Mg10LaSr in Pmmm, no. 47; r2SCAN; width of the photon-energy range with hyperbolic dispersion: 0.00 eV; average interband dielectric loss factor ε″ over the 800–2500 nm band: 42
CdCu2GeTe2Se2 in C2, no. 5, cobalt interstitial; r²SCAN+rVV10, against HSE06's band edges; depth of the donor charge transition level from the CBM: 0.08 eV; deepest defect level measured from the nearest band edge: 0.11 eV
C17H11Cl2N3Zn in P-1; r²SCAN+rVV10; convex hull distance ΔE_hull: 208 meV atom⁻¹; cohesive energy: 5.26 eV per atom; density: 1.76 g/cm³
Ga4CuRh3La2 in P-4m2, no. 115, substitutional tin on the gallium site (site 2 of 3), 1/16 substitution; r²SCAN+SOC; substitutional energy: 0.27 eV
Rb16K15InO8Cl16 in Cm; r²SCAN+rVV10; computed energy gap: 1.31 eV
Hf6C3N4(02-21) surface in R3, no. 146; r2SCAN; surface energy γ: 1.77 J m⁻²
rock-salt RbF in Fm-3m, no. 225; PBEsol+D3(BJ) (remark: without LO-TO splitting); highest phonon wavenumber at q = 0 (without LO–TO splitting): 166 cm^-1 [observed: highest zone-centre phonon = 156 cm⁻¹ (far-infrared reflection)]
Mg3Eu2H10 in C2/m, no. 12; HSE06; computed minimum vertical gap between the valence and conduction bands: 2.18 eV
Bi3InS6 in Cmc21; r2SCAN (remark: signs depend on the cell's orientation); SHG coefficient d33: -51.2 pm/V; SHG coefficient d31: 21.1 pm/V; SHG coefficient d32: 15.5 pm/V
FeCo5 in P-62m; r2SCAN; V/N: 10.9 A^3/atom
ZnPd3Ca4 in Pmm2, no. 25; r2SCAN; average net Bader charge per Ca atom: 1.34 e; average net Bader charge per Pd atom: -1.50 e; average net Bader charge per Zn atom: -0.84 e
Ti2Si in P4/nmm; rSCAN; electronic DOS in a window of about ±0.4 eV centered on the Fermi energy: 0.831 states/eV per atom
TlAs2O6 in P-31m, at 600 K; r2SCAN; size of cubic forces relative to harmonic forces in per cent for classical thermal motion: 16; four-phonon scattering as a percentage of all scattering of heat-carrying phonons: 9; Wigner coherence term as a percentage of total κL: 16
ZnPtIrCa2 in Imm2, no. 44; r2SCAN; Fermi-level DOS including spin-orbit effects: 0.30 per eV per atom; E_coh (SOC): 4.13 eV per atom
Zn3Pt4Nb in P4/mmm, no. 123; r2SCAN; bandgap calculated with spin–orbit coupling (SOC): 0.00 eV
CsHoCdTe3 in Cmcm, Mn on Ho's site; r²SCAN+rVV10 with HSE06 band edges; luminescence band width at room temperature for capture of an electron by the defect with charge 0: 0.37 eV
zinc-blende BeSe in F-43m, +1% biaxial strain in the (001) plane, other dimensions held; PBEsol; low-frequency dielectric constant: 7.8
Ir5V3 in Amm2, no. 38; r2SCAN; length of lattice vector a: 4.331 Å; cell parameter along the b axis: 5.433 Å; cell length c: 9.327 Å; density: 16.86 g/cm³; average distance from each atom to its closest neighbor: 2.640 Å
Mg3Zr in P4/nmm; r2SCAN; 450 nm reflectance: 75 %; 550 nm reflectance: 80 %; 633 nm reflectance: 79 %; 650 nm reflectance: 79 %
Ti2NbMoN2 in Imm2, on the lattice of Ti2VMoN2; r2SCAN; electron-phonon coupling constant λ: 0.616; average distance an electron travels between collisions at room temperature: 2.609 nm
TiMgN2 in R-3m, no. 166; r²SCAN shifted to the HSE06 gap; zero-frequency electronic refractive index: 2.96; high-frequency dielectric constant: 8.76; refractive index at 589 nm: 3.34; birefringence Δn at long wavelengths: 0.418; Δn(589 nm): 0.626; direct absorption edge (α = 1 μm⁻¹): 2.56 eV
Au4Cu3Pt in C2/m, no. 12; r2SCAN; average net Bader charge per Pt atom: -0.30 e; average net Bader charge per Cu atom: 0.33 e; average net Bader charge per Au atom: -0.18 e
CrAlF6 in R-3, no. 148; r²SCAN+U; per-axis rms displacement of Al atoms from equilibrium at 0 K: 0.043 Å; per-axis rms displacement of Cr atoms from equilibrium at 0 K: 0.036 Å; per-axis rms displacement of F atoms from equilibrium at 0 K: 0.058 Å
Al5Ir4Fe in P4/mmm, no. 123; r2SCAN; real part of the dielectric function at 633 nm: 2.8; imaginary part of the relative permittivity at 633 nm: 15